Computed values

Calculations on a magnesium-for-terbium substitution (Mg(Tb)) in BaS4Tb2 [Pnma, orthorhombic] (4c lattice site at (0.07, 0.25, 0.39) in reduced coordinates) with r²SCAN+rVV10 with HSE06 band edges (remark: further charges may be stable; 4f levels left out) yield a (+1/-1) charge transition level above the VBM of 0.47 eV and a (+1/-1) charge transition level below the CBM of 2.11 eV.
With PBEsol, we obtain for As2Ge4K4PSb [Cm, monoclinic] an enthalpy of formation of -0.3 eV per atom.
With HSE06, we obtain for Pd2Sn3 [P63/mmc] (-1.5% biaxial strain in the (10-10) plane) a theoretical Eg of 0.0 eV.
With r2SCAN, we obtain for the Ca2GePd2(010) surface [Fdd2, orthorhombic] (terminated by a half layer of Ge, with Ca beneath) a work function of 3.2 eV.
With r2SCAN, we obtain for hexagonal InNi2 an absorptive part of the interband relative permittivity at 3 eV of 10 and an absorptive part of the interband relative permittivity at 5 eV of 9.4.
Calculations on hole transport in layered perovskite Ag2La2O10Ti3 with r²SCAN + spin-orbit coupling yield a S at carrier concentration 1e+18 cm⁻³ and T = 900 K of 892 μV/K, a S at carrier concentration 1e+19 cm⁻³ and T = 900 K of 694 μV/K, a S at carrier concentration 1e+20 cm⁻³ and T = 900 K of 495 μV/K and a S at carrier concentration 1e+21 cm⁻³ and T = 900 K of 296 μV/K.
With r2SCAN, we obtain for BiMo2S2 [P21/m, monoclinic] an average interband dielectric loss factor ε″ over the 800–2500 nm band of 9.6.
When Mn6(PO4)4·H2O (Cc) is measured, the volume is 11.39 Å³/atom (diffraction). Calculations on Mn6(PO4)4·H2O [Cc] with r²SCAN+U yield a volume of 11 Å^3/atom.
With PET-OMat-S (machine-learned potential), we obtain for Ge2LaNiRu [P4/nmm, tetragonal] an elastic stiffness constant C44 of 54.25 GPa, a ν (Hill average) of 0.318, a polycrystalline P-wave velocity of 4.682 km/s, a speed of sound (shear waves, polycrystal) of 2.419 km/s and an elastic-constant Debye temperature TD of 307.3 K.
As measured, unstrained In2S3 (tetragonal defect spinel, I41/amd) has a highest zone-centre phonon of 367 cm⁻¹ (Raman scattering). Calculations on In2S3 [R-3c] (+4.5% shear strain between [0001] and [1-100]) with HSE06 (remark: without LO-TO splitting) yield a maximum zone-center phonon frequency (no LO-TO splitting) of 355 cm-1.
Calculations on AsCuO4 [C2/c, monoclinic] with r2SCAN yield a per-atom electron population of the occupied O(2p) states of 4.9 and a normalized first moment of the occupied O 2p projected density of states about the VBM of -2.64 eV.
With r2SCAN, we obtain for Ca2F7Sr [C2/m, monoclinic] a per-atom electron population of the occupied F(2p) states of 5.7 and a normalized first moment of the occupied F 2p projected density of states about the VBM of -1.29 eV.
Calculations on As4MgZr3 [Cmmm, orthorhombic] with r2SCAN (remark: metallic, and in good metals electrons carry most of the heat) yield a B/G of 1.74, a vl of 5.58 km/s, a sound velocity vT (shear mode) of 3.19 km/s, a mean sound velocity vm of 3.54 km/s, a θD of 385 K and a κ_min of 0.89 W/mK.
With r2SCAN, we obtain for Cu2GaO4Sc [P-3m1, trigonal] (calculated at 600 K) a cubic force at classical thermal amplitudes (% of harmonic) of 26, a percentage contribution of four-phonon processes to the scattering of heat-carrying phonons of 19 and a wave-like tunneling share of κL in percent of 6.
With DD-RSH-CAM, we obtain for interstitial hydrogen (H(i)) in S2TeZn3 [Cc, monoclinic] a (+1/-1) charge transition level above the VBM of 1.80 eV and a (+1/-1) charge transition level below the CBM of 1.28 eV.
With r2SCAN, we obtain for As8CoRu3 [P2/m, monoclinic] a ρλ figure of merit along the worst transport axis of 531 ×10⁻¹⁶ Ω m².
Calculations on Fe2KSe3 [Cmcm, orthorhombic] with r²SCAN and HSE06 yield a static dielectric constant ε0 of 12.
With r²SCAN with HSE06 band edges, we obtain for an aluminum-for-silicon substitution (Al(Si)) in BaO9RbScSi3 [P21/c, monoclinic] (site multiplicity 4, Wyckoff letter e, coordinates 0.25 0.75 0.82) (remark: further charges may be stable) a no. of unpaired e⁻ (charge 0) of 1 and a no. of unpaired e⁻ (charge -1) of 0.00.
Calculations on ordered AlSb0.5P0.5 [I-42d, tetragonal] with diffusion Monte Carlo on cohesion (with LDA's fixed nodes) yield a cohesive energy E_coh from diffusion quantum Monte Carlo of 3.76 eV per atom.
Calculations on Hf2N4NbTa [P3m1, trigonal] with r2SCAN yield a volume of 11 Å^3/atom.
With HSEsol, we obtain for Sn4Ge [I4/m] a theoretical Eg of 0.0 eV.
With PBEsol, we obtain for Pd2AuIn [P4/mmm] an elastic-constant Debye temperature TD of 283.2 K.
With r²SCAN with HSE06 band edges, we obtain for a vacancy on the barium sublattice (V(Ba)) in hexagonal perovskite Ba3MgO9Sb2 (4f site at (1/3, 2/3, 0.09), at the chemical potential limit minimizing the defect formation energy) a ΔHf (EF = E_VBM + Eg/2) of 1.42 eV.
Calculations on magnesium indium sulfide [Fd-3m, cubic] with a hybrid's calculation of manganese's light (HSE06 ΔSCF on r²SCAN+U's structure, scaled to measurement) yield an Eem(Mn²⁺) of 2.2 eV.